At the r2SCAN+U level, half-doped LSMO in Imm2, no. 44 shows a plasma frequency of 3.28 eV, a v_F,rms of 6.54 ×10⁵ m/s, a product of electrical resistivity ρ and carrier mean free path λ of 31.0 ×10⁻¹⁶ Ω m², a minimum plasma energy ħω_p of 2.98 eV, a maximum Drude plasma frequency of 3.43 eV and a resistivity–mean free path product along the best axis of 29.8 ×10⁻¹⁶ Ω m².
According to r2SCAN+rVV10, Co4Ga3Ge in P4/mmm (+1% uniaxial strain along [110]) has a net spin moment of 0.3 Bohr magnetons per atom.
According to DFT-r2SCAN, the Zr-Pt-Au compound Zr2PtAu in P21/m, no. 11 (remark: metallic, and in good metals electrons carry most of the heat) has a B/G of 3.28, a longitudinal speed of sound of 4.32 km/s, a speed of sound (transverse waves) of 2.01 km/s, an average speed of sound of 2.27 km/s, a T_Debye of 249 K and a minimal lattice thermal conductivity (k_min) of 0.63 W/(m K).
At the DFT-r2SCAN level, the potassium silver molybdenum oxide K3AgMo2O8 in P-3m1, no. 164 shows an electron effective mass in the ab plane of 4.7 m₀ and a conduction-band effective mass along c of 14 m₀.
According to DFT-r2SCAN, Ca2BeSi2O7 in P-421m has a static dielectric constant of 8.
According to DFT-PBEsol, IrSe2 in P42/mnm has a minimum optical phonon frequency ω_min at the Γ point (imaginary modes negative) of -97.59 cm⁻¹.
According to r2SCAN+U, the bismuth magnesium manganese oxide Bi2MgMnO6 in P21/c, no. 14 has an absolute value of the nuclear quadrupole coupling constant of magnesium of 1.89 MHz, a highest Mg NQR frequency of 0.518 MHz, an electric field gradient V_zz at Mn of -0.71 ×10²¹ V/m², a η_Q(Mn) of 0.74, an absolute value of the nuclear quadrupole coupling constant of manganese of 5.67 MHz and a highest Mn NQR frequency of 1.57 MHz.
At the HSE06 with spin–orbit coupling level, the InP–Hg0.375Zn0.625Se heterointerface on InP(110) shows a valence band offset of InP with respect to Hg0.375Zn0.625Se of 0.070 eV, a computed energy gap of InP of 1.384 eV and a computed energy gap of Hg0.375Zn0.625Se of 1.080 eV.
According to DFT-r2SCAN, the (130) surface of BaLa3GeN2 in Cmcm has an E_surf of 0.5 J/m^2.
According to DD-RSH-CAM, a S monovacancy (V_S) in Ag2BeS4Si in I-4, no. 82 (remark: further charges may be stable) has an ε(0/2+) − E_v of 1.16 eV, an E_c − ε(0/2+) of 2.76 eV, an ε(−/0) − E_v of 3.32 eV, an E_c − ε(−/0) of 0.61 eV, an ε(2−/−) − E_v of 3.46 eV and an E_c − ε(2−/−) of 0.47 eV.
According to DFT-r2SCAN, α-Ga2O3(11-20) with a VIr overlayer has a specific interface energy γ_i of -0.75 J/m^2.
According to r2SCAN+rVV10, amorphous Hf55Si45 oxide (remark: a learned potential made the glass; this method failed its lab check; its conductivities tend to be low) has a thermal conductivity at 100 K from Allen-Feldman theory of 0.313 W/(m K), a thermal conductivity at 150 K from Allen-Feldman theory of 0.421 W/(m K), a thermal conductivity at 200 K from Allen-Feldman theory of 0.501 W/(m K), a thermal conductivity at 250 K from Allen-Feldman theory of 0.560 W/(m K), a thermal conductivity at 400 K from Allen-Feldman theory of 0.666 W/(m K) and a thermal conductivity at 500 K from Allen-Feldman theory of 0.704 W/(m K).
At the DFT-HSE06 level, C12H12CdN10O2 in P21/c, no. 14 shows a computed bandgap energy of 4.4 eV.
According to r2SCAN+rVV10, Au2BaGeS2Se2 in C2, no. 5 has a shear modulus μ of 11.8 GPa, a modulus of elasticity in tension of 31.9 GPa, a Poisson's coefficient ν of 0.35, a density ρ of 6.58 g/cm^3, a B of 33.8 GPa and an elastic anisotropy (universal index) of 1.7.
At the DFT-r2SCAN level, Sc2SbSe in Pmmn shows a cell volume per atom of 23 Å^3/atom.
At the DFT-r2SCAN level, K4RhO4 in C2/m shows an effective mass of electrons of 13.00 m₀.
According to r2SCAN+rVV10, 2H-lead(II) iodide in P-3m1, no. 164 has an rms thermal displacement of Pb atoms parallel to c at 298 K of 0.206 Å, a square root of the mean-square displacement (MSD) of Pb along an axis normal to c at 298 K of 0.162 Å, an rms thermal displacement of I atoms parallel to c at 298 K of 0.172 Å and a square root of the mean-square displacement (MSD) of I along an axis normal to c at 298 K of 0.179 Å.
At the DFT-r2SCAN level, the zirconium nickel silicide Zr4NiSi in I422, no. 97 shows a plasma frequency of 2.93 eV, a v_F,rms of 2.58 ×10⁵ m/s, a product of electrical resistivity ρ and carrier mean free path λ of 15.8 ×10⁻¹⁶ Ω m², a minimum plasma energy ħω_p of 2.74 eV, a maximum Drude plasma frequency of 3.28 eV and a resistivity–mean free path product along the best axis of 14.0 ×10⁻¹⁶ Ω m².
According to DFT-r2SCAN, the scandium gold silicide Sc3Au4Si2 in C2/m, no. 12 has an ε″ (interband, 0.5 eV) of 45, an ε″ (interband, 0.75 eV) of 45, an ε″ (interband, 1 eV) of 44, an ε″ (interband, 1.25 eV) of 27, an ε″ (interband, 1.5 eV) of 18 and an ε″ (interband, 2 eV) of 17.
According to PET-OMat-S (machine-learned potential), tin(II) sulfide in P-6m2, no. 187 has a K_0 of 48 GPa. Experimentally, SnS (Pnma) has a bulk modulus of 36.6 GPa (synchrotron powder XRD under pressure).
According to r2SCAN and r2SCAN+rVV10, ordered ZnTe0.5Se0.5 in P3m1, no. 156 (remark: signs depend on the cell's orientation) has a Pockels tensor component r33 (electronic part) of 3.70 pm/V, a Pockels tensor component r13 (electronic part) of -0.90 pm/V, a Pockels tensor component r51 (electronic part) of -0.87 pm/V and a Pockels tensor component r22 (electronic part) of 0.84 pm/V.
At the DFT-r2SCAN level, the Ni-Pd-In compound NiPd6In in P4/mmm, no. 123 shows an average Bader volume per Ni atom of 11.3 Å³, an average Bader volume per Pd atom of 15.8 Å³ and an average Bader volume per In atom of 14.4 Å³.
According to PBE0, a Si–S defect pair (Si_Ga–S_O) in beta-gallium(III) oxide (remark: S_O–Si_Ga(+5) has rearranged away from the named sites; S_O–Si_Ga(+5) may not be converged; the host may rearrange around S_O–Si_Ga(+5); S_O(+4) may not be converged; the host may rearrange around S_O(+4)) has a binding energy E_b for (S_O-Si_Ga)••••• formed from S_O•••• + Si_Ga• (> 0 is attractive) of -1.62 eV.
According to r2SCAN+U, BaMn2O14P4 in P-1, no. 2 has a C24 of 3.6 GPa, a C25 of 1.5 GPa, a C26 of -21.4 GPa, a C34 of 3.6 GPa, a C35 of 1.4 GPa and a C36 of -8.2 GPa.
At the DFT-PBEsol level, Ge2Ir3Mn3SiZr3 in Imm2, no. 44 (remark: doubtful) shows an effective mass of electrons of 1.56 m₀.
At the DFT-r2SCAN level, RuO(PO4) in C2/c (at 600 K) shows a κ_ph ∥ a of 6.1 W/(m K), a LTC along the b-axis of 2.2 W/(m K) and a lattice thermal conductivity κ_l in the c direction of 7.1 W/(m K).
According to r2SCAN+rVV10, the cesium lanthanum cerium sulfide Cs3La3CeS8 in R-3m, no. 166 has a Cs 5p PDOS per atom integrated over occupied states of 6.0, an occupied Cs 5p band center relative to the valence band maximum of -7.44 eV, a La 5d PDOS per atom integrated over occupied states of 1.7, a La 4f PDOS per atom integrated over occupied states of 0.2, an occupied La 4f band center relative to the valence band maximum of -0.54 eV and a Ce 5d PDOS per atom integrated over occupied states of 2.1.
At the r2SCAN+D3(BJ) level, the hafnium zirconium platinum telluride HfZr2PtTe8 in P2/m, no. 10 shows a computed bandgap energy of 0.0 eV.
At the DFT-r2SCAN level, the Sm-Au-Al compound SmAu3Al7 in R-3c, no. 167 shows an average imaginary part of the interband relative permittivity (800–2500 nm) of 25.
According to DFT-r2SCAN, Ca2PdP2 in C2/m has a density of states at the Fermi level of 0.21 per eV per atom.
According to r2SCAN+rVV10 with HSE06 band edges, an Al atom occupying a Sn lattice site (Al_Sn) in cesium cadmium tin selenide Cs2CdSn3Se8 in P212121, no. 19 (4a site (0.23, 0.43, 0.98), most favorable growth conditions for the defect) (remark: further charges may be stable) has an E_form at the VBM (q = +1) of 0.94 eV, an E_form at the VBM (q = 0) of 0.76 eV and an E_form at the VBM (q = -1) of 1.51 eV.
At the SevenNet-0 (machine-learned potential) level, HgMn5S4Se2 in P3m1, no. 156 shows a cell volume per atom of 24 Å^3/atom.